Computed values

NdAgTe2 (space group No. 164) | r²SCAN | mass per unit volume: 6.93 g/cc | E_compound − E_competing phases: 34 meV/atom
CsFeMo2O8 (space group No. 164) | r²SCAN+U | mass per unit volume: 3.71 g/cc | E_compound − E_competing phases: -13 meV/atom
SiC (space group P3m1), +2% uniaxial strain along [1-100] | GFN1-xTB (tight binding) | E_strain: 4.724 meV/atom | longitudinal stress in uniaxial tension (+) or compression (−): 6.555 GPa
silicon(IV) sulfide (SiS2) (space group No. 152) | r²SCAN+rVV10 | calculated Eg (direct): 2.92 eV
TbNi2As2 (space group P4/nmm) | a learned potential, Reuss's bound at 300 K, on a structure that the potential relaxed and DFT didn't | MLFF Reuss bound on the bulk modulus at room temperature: 129.8 GPa
NdCoAl4 (space group No. 51) | r²SCAN | mean atomic volume: 17.5 Å³ per atom
V6O2N(21-31) surface (space group No. 162) | r²SCAN | surface energy σ: 2.13 J/m²
In11Ta4F24 (space group No. 2), wavelength: 633, thickness: 10 | r²SCAN+rVV10, from the optical spectrum | intraband plasma energy ħω_p: 2.50 eV
VReBr6 (space group R3) | r²SCAN+U+rVV10 | net spin moment: 0.00 Bohr magnetons per atom
Fe5CoP2 (space group No. 5) | r²SCAN | mass per unit volume: 7.36 g/cc | E_compound − E_competing phases: 31 meV/atom | E_coh: 4.62 eV/atom | total DOS at the Fermi energy: 0.57 per eV per atom
ZrSi2-type LuGe2 | r²SCAN | mean atomic volume: 20.0 Å³ per atom
β-brass (CuZn) | MS2 | density of states within about 0.4 eV of the Fermi energy: 0.249 states/eV per atom
zinc blende aluminium arsenide, 4 GPa | GW (G₀W₀@PBE) | calculated smallest valence-to-conduction band gap at the same k-point: 3.431 eV [measured: AlAs (zinc blende, F-43m) at ambient pressure: smallest direct gap = 2.9 eV (photoresponse of surface barrier contact)]
ZnAl2O4 spinel (space group Fd-3m) | GGA-PBE | net spin moment: 0.00 Bohr magnetons per atom
sodium bismuth disulfide (NaBiS2) (space group No. 129) | r²SCAN with spin-orbit coupling | Eg (r2SCAN+SOC): 0.56 eV [measured: NaBiS2 (alloy, Fm-3m): band gap = 1.4 eV (nanostructure, optical absorption)]
Ba3CuO2F4 (space group No. 11) | r²SCAN+rVV10 (remark: the magnetic order is undecided) | net spin moment: 0.10 Bohr magnetons per atom
MnAs2O6 (space group P-31m) | r²SCAN+U+rVV10 | calculated energy band gap: 2.69 eV
YSbTe (space group P4/nmm) | phonons alone in PBEsol, at 300 K | 300 K mean free path of conduction electrons: 12.9 nm
cesium metazirconate (Cs2ZrO3) (space group No. 63) | HSE | calculated energy band gap: 5.42 eV
LiMn2FeO6 (space group R3) | PET-OMat, quasi-harmonic to first order, on a structure that the potential relaxed and DFT didn't | axial thermal expansivity (1/c)(dc/dT) at room temperature from an ML potential: 14.4 10⁻⁶/K
SrPtSb (space group P-6m2) | r²SCAN | unscreened plasma frequency ωp from the r²SCAN functional: 4.79 eV | electrical resistivity of a square nanowire 8 nm wide at room temperature (r2SCAN): 28.6 μΩ-cm | r2SCAN electron-phonon resistivity at 77 K in the Ziman approximation: 5.64 μΩ-cm | phonon-limited (1/ρ)(dρ/dT) at room temperature from r2SCAN: 0.34 % per K | electron transport lifetime τtr at room temperature (Drude model, r2SCAN): 8.3 fs | resistivity anisotropy ρ_max/ρ_min (r2SCAN): 5.68
Ir2RhPt (space group No. 139) | SevenNet-l3i5 (machine-learned potential) | K0: 299 GPa
KTl2NbTe4 (space group No. 121) | r²SCAN+rVV10 | mass per unit volume: 6.05 g/cc | E_compound − E_competing phases: 21 meV/atom | E_coh: 3.38 eV/atom
Cs2CuNbSe4 (space group No. 70) | r²SCAN+rVV10 | mass per unit volume: 4.68 g/cc | E_compound − E_competing phases: -11 meV/atom | E_coh: 4.06 eV/atom